Simulation summary

optB86b-vdW gives MnFe<sub>2</sub>Sn (P4/mmm) a net magnetization of 0.25 μ_B/atom. In the lab, MnFe2Sn (P63/mmc) shows a saturation moment per atom of 1.468 μB (polycrystal, 10 K).

SCAN predicts that BaB<sub>2</sub>C<sub>4</sub> (C2) has a net magnetization of 0.00 μ_B/atom.

r²SCANh predicts that RbCa<sub>8</sub>Ga<sub>9</sub>Ta<sub>2</sub>WSi<sub>6</sub>O<sub>42</sub> (C2) has a net magnetization of 0.00 μ_B/atom.

r²SCAN+rVV10 predicts that KAm<sub>2</sub>Br<sub>6</sub> (P-31m) has a net magnetization of 1.44 μ_B/atom.